DFT results

Crystal	Space group	Method	Result	lab value
C8H6BrIN2O3	No. 2	r²SCAN+rVV10	rigidity modulus 7.0 GPa; E 18.2 GPa; Poisson's ratio 0.30; ρ 2.49 g cm⁻³; K 13.0 GPa; A^U 5.9	-
Ba3(BO3)2	Pnnm	r2SCAN	rigidity modulus 18.7 GPa; E 51.5 GPa; Poisson's ratio 0.38; ρ 4.68 g cm⁻³; K 69.3 GPa; A^U 2.7	-
GaZnCr4C2	No. 187	r2SCAN	rigidity modulus 86.6 GPa; E 214 GPa; Poisson's ratio 0.24; ρ 6.38 g cm⁻³; K 135 GPa; A^U 0.03	-
C12H10Cl2N2O6	No. 2	r²SCAN+rVV10	rigidity modulus 9.8 GPa; E 25.7 GPa; Poisson's ratio 0.31; ρ 1.90 g cm⁻³; K 18.6 GPa; A^U 9.6	-
AuAs2	Pa-3	r2SCAN	rigidity modulus 35 GPa; E 94 GPa	-
GaPd6Se2	No. 107	r2SCAN	rigidity modulus 29.8 GPa; E 82.3 GPa; Poisson's ratio 0.38; ρ 9.38 g cm⁻³; K 117 GPa; A^U 0.44	-
Sn3O2F2	C2/c	r²SCAN+rVV10	rigidity modulus 19 GPa; E 47 GPa	-
In2Mn2O7	No. 227	r2SCAN	rigidity modulus 109 GPa; E 280 GPa	-
Au2NiTi	No. 59	r2SCAN	rigidity modulus 54.3 GPa; E 148 GPa; Poisson's ratio 0.36; ρ 13.8 g cm⁻³; K 175 GPa; A^U 0.24	-
YBS3	P21/c	r2SCAN	rigidity modulus 31.3 GPa; E 80.0 GPa; Poisson's ratio 0.28; ρ 3.36 g cm⁻³; K 59.6 GPa; A^U 0.55	-
Cu3Co2Y	No. 51	r2SCAN	rigidity modulus 52 GPa; E 137 GPa	-
AlSc4N2S	No. 187	r2SCAN	rigidity modulus 93.0 GPa; E 224 GPa; Poisson's ratio 0.21; ρ 3.62 g cm⁻³; K 127 GPa; A^U 0.00	-
gamma-AgMgSb	-	r²SCAN+rVV10	rigidity modulus 21.6 GPa; E 58.7 GPa; Poisson's ratio 0.36; ρ 6.19 g cm⁻³; K 68.7 GPa; A^U 2.6	AgMgSb (I-4c2): Young's modulus = 55 GPa (polycrystal, nanostructure, indentation)
Ti3ScSb2	No. 107	r2SCAN	rigidity modulus 48.3 GPa; E 123 GPa; Poisson's ratio 0.28; ρ 5.96 g cm⁻³; K 90.0 GPa; A^U 0.96	-
Tl4Zr3O12	P-1	r2SCAN	rigidity modulus 50 GPa; E 133 GPa	-
Mg8Ni4B	Fd-3m	r2SCAN	rigidity modulus 39.6 GPa; E 101 GPa; Poisson's ratio 0.27; ρ 3.50 g cm⁻³; K 73.8 GPa; A^U 0.07	-
ZrInAuS3	No. 63	r2SCAN	rigidity modulus 28.3 GPa; E 73.3 GPa; Poisson's ratio 0.29; ρ 6.05 g cm⁻³; K 54.9 GPa; A^U 0.87	-
VCr2B2	P4/mbm	r2SCAN	rigidity modulus 213 GPa; E 517 GPa; Poisson's ratio 0.21; ρ 6.44 g cm⁻³; K 301 GPa; A^U 0.02	-
HfS2	No. 186	r²SCAN+D4	rigidity modulus 22 GPa; E 53 GPa	-
Cu3SmBa2O6	No. 123	r2SCAN	rigidity modulus 46.9 GPa; E 122 GPa; Poisson's ratio 0.31; ρ 6.62 g cm⁻³; K 97.8 GPa; A^U 1.4	-
La4Pd3Sn	Pmm2	r2SCAN	rigidity modulus 18.5 GPa; E 50.6 GPa; Poisson's ratio 0.37; ρ 7.52 g cm⁻³; K 65.4 GPa; A^U 0.47	-
In2Ni9V	No. 123	r2SCAN	rigidity modulus 85.9 GPa; E 224 GPa; Poisson's ratio 0.31; ρ 9.33 g cm⁻³; K 193 GPa; A^U 0.80	-
In2Na2GeSe6	No. 9	r²SCAN+rVV10	rigidity modulus 9.2 GPa; E 24.3 GPa; Poisson's ratio 0.32; ρ 4.37 g cm⁻³; K 21.3 GPa; A^U 1.2	density = 4.38 g/cm³ (monoclinic, calculated from X-ray cell)
GaCsP2	No. 67	r2SCAN	rigidity modulus 17 GPa; E 43 GPa	-
ZrCuAu	P-6m2	r2SCAN	rigidity modulus 46.6 GPa; E 126 GPa; Poisson's ratio 0.35; ρ 11.5 g cm⁻³; K 137 GPa; A^U 0.16	-
La5GaSn2	I4/mcm	r2SCAN	rigidity modulus 19 GPa; E 50 GPa	-
BaNd2CoO5	Immm	r²SCAN+U	rigidity modulus 58.2 GPa; E 152 GPa; Poisson's ratio 0.30; ρ 6.94 g cm⁻³; K 130 GPa; A^U 0.89	-
Ga2ZnNiY	No. 119	r2SCAN	rigidity modulus 37.7 GPa; E 101 GPa; Poisson's ratio 0.34; ρ 6.89 g cm⁻³; K 103 GPa; A^U 0.07	-
ZrMgSe2	No. 194	r2SCAN	rigidity modulus 55.3 GPa; E 138 GPa; Poisson's ratio 0.25; ρ 5.60 g cm⁻³; K 89.7 GPa; A^U 0.09	-
InPd2Sr	No. 194	r2SCAN	rigidity modulus 25.5 GPa; E 65.2 GPa; Poisson's ratio 0.28; ρ 7.27 g cm⁻³; K 43.9 GPa; A^U 0.94	-
Al6Be2Ru3Sc	No. 191	r2SCAN	rigidity modulus 103 GPa; E 252 GPa	-
PbHgSr	No. 186	r2SCAN	rigidity modulus 22.7 GPa; E 56.8 GPa; Poisson's ratio 0.25; ρ 8.99 g cm⁻³; K 36.3 GPa; A^U 0.46	-